Table 8. First electron affinity of some elements
Element	EA (eV)
manganese	unbound
iron	0.15